According to PET-OMAD-S (machine-learned potential), chalcopyrite CuGaSe2 (I-42d) has a linear CTE α$_{avg}$ (300 K) of 8.087 ×10⁻⁶ K⁻¹, a mode-averaged Grüneisen parameter at T = 300 K of 0.888, a constant-pressure heat capacity (Cp) at 300 K of 95.20 J/(mol K) and a S at 298.15 K of 147.56 J/(mol K). In experiments on CuGaSe2 (I-42d), the linear thermal expansion coefficient is 5.2 10⁻⁶/K (chalcopyrite, along c, 300 to 670 K). At the LDA level, potassium tantalate (KTaO$_3$) (Pm-3m) (optimized from Pm-3m input geometry) shows a linear CTE α$_{avg}$ (300 K) of 4.360 ×10⁻⁶ K⁻¹, a mode-averaged Grüneisen parameter at T = 300 K of 1.071, a constant-pressure heat capacity (Cp) at 300 K of 100.50 J/(mol K) and a S at 298.15 K of 108.05 J/(mol K). Measurements on it find a linear thermal expansion coefficient of 6.7 10⁻⁶/K (cubic perovskite, single crystal), a Grüneisen parameter of 1.3 (perovskite, single crystal, 298 K) and a heat capacity of 100 J/(mol K) (powder, 303.15 K, differential scanning calorimetry). According to PBEsol, beta-lutetium borate (LuBO3) has a linear CTE α$_{avg}$ (300 K) of 2.231 ×10⁻⁶ K⁻¹, a mode-averaged Grüneisen parameter at T = 300 K of 0.409, a constant-pressure heat capacity (Cp) at 300 K of 82.55 J/(mol K) and a S at 298.15 K of 90.25 J/(mol K). In the lab, it shows a linear thermal expansion coefficient of 11.69 10⁻⁶/K (along c, 293 K, high-temperature powder XRD). At the PET-OMAD-S (machine-learned potential) level, Cr$_3$V (Fm-3m) shows a linear CTE α$_{avg}$ (300 K) of 8.140 ×10⁻⁶ K⁻¹, a mode-averaged Grüneisen parameter at T = 300 K of 1.745, a constant-pressure heat capacity (Cp) at 300 K of 89.72 J/(mol K) and a S at 298.15 K of 92.24 J/(mol K). At the PET-OMAD-S (machine-learned potential) level, Cd$_4$TeSe$_3$ (P-43m) shows a linear CTE α$_{avg}$ (300 K) of 3.902 ×10⁻⁶ K⁻¹, a mode-averaged Grüneisen parameter at T = 300 K of 0.413, a constant-pressure heat capacity (Cp) at 300 K of 193.52 J/(mol K) and a S at 298.15 K of 354.88 J/(mol K). At the r2SCAN level, Al$_3$Pd$_2$Co (P-3m1) shows a linear CTE α$_{avg}$ (300 K) of 11.56 ×10⁻⁶ K⁻¹, a mode-averaged Grüneisen parameter at T = 300 K of 2.137, a constant-pressure heat capacity (Cp) at 300 K of 141.54 J/(mol K) and a S at 298.15 K of 176.94 J/(mol K). According to PET-OMAD-S (machine-learned potential), calcium cyanamide (CaCN$_2$) (C2/m) has a linear CTE α$_{avg}$ (300 K) of 8.666 ×10⁻⁶ K⁻¹, a mode-averaged Grüneisen parameter at T = 300 K of 0.859, a constant-pressure heat capacity (Cp) at 300 K of 69.36 J/(mol K) and a S at 298.15 K of 72.68 J/(mol K). Experiment gives CaCN2 (F5_1, R-3m) a standard entropy of 81.6 J/(mol K) (298 K). Experiment gives CaCN2 (R-3m) a heat capacity of 83.24 J/(mol K) (298.15 K). At the PBEsol level, β-lead fluoride (PbF2) shows a linear CTE α$_{avg}$ (300 K) of 25.39 ×10⁻⁶ K⁻¹, a mode-averaged Grüneisen parameter at T = 300 K of 2.569, a constant-pressure heat capacity (Cp) at 300 K of 74.97 J/(mol K) and a S at 298.15 K of 110.43 J/(mol K). Experiment gives it a linear thermal expansion coefficient of 29 10⁻⁶/K (cubic, single crystal), a Grüneisen parameter of 2.08 (fluorite, thermal expansion data), a heat capacity of 74.28 J/(mol K) (fluorite, 300 K) and a standard entropy of 114.4 J/(mol K) (β, 298.15 K). At the PBEsol level, Zr$_3$Mg$_2$SrN$_6$ (C2/m) shows a linear CTE α$_{avg}$ (300 K) of 11.09 ×10⁻⁶ K⁻¹, a mode-averaged Grüneisen parameter at T = 300 K of 2.163, a constant-pressure heat capacity (Cp) at 300 K of 246.1 J/(mol K) and a S at 298.15 K of 241.6 J/(mol K). At the PET-OMAD-S (machine-learned potential) level, chalcopyrite silver gallium sulfide (AgGaS2) shows a linear CTE α$_{avg}$ (300 K) of 6.123 ×10⁻⁶ K⁻¹, a mode-averaged Grüneisen parameter at T = 300 K of 0.695, a constant-pressure heat capacity (Cp) at 300 K of 91.40 J/(mol K) and a S at 298.15 K of 137.32 J/(mol K). Measurements on it find a linear thermal expansion coefficient of 3.33 10⁻⁶/K (chalcopyrite, 301 K, average over axes, X-ray powder diffraction), a heat capacity of 97.6 J/(mol K) (292 K) and a standard entropy of 145.1 J/(mol K) (298 K, EMF). At the r2SCAN level, Al$_4$RuFe (Cmmm) shows a linear CTE α$_{avg}$ (300 K) of 8.072 ×10⁻⁶ K⁻¹, a mode-averaged Grüneisen parameter at T = 300 K of 1.567, a constant-pressure heat capacity (Cp) at 300 K of 128.82 J/(mol K) and a S at 298.15 K of 124.08 J/(mol K). At the PET-OMAD-S (machine-learned potential) level, NiSi2 (Fm-3m) shows a linear CTE α$_{avg}$ (300 K) of 11.46 ×10⁻⁶ K⁻¹, a mode-averaged Grüneisen parameter at T = 300 K of 1.966, a constant-pressure heat capacity (Cp) at 300 K of 65.55 J/(mol K) and a S at 298.15 K of 64.17 J/(mol K). Measurements on it find a linear thermal expansion coefficient of 12.06 10⁻⁶/K and a standard entropy of 65.3 J/(mol K) (298 K).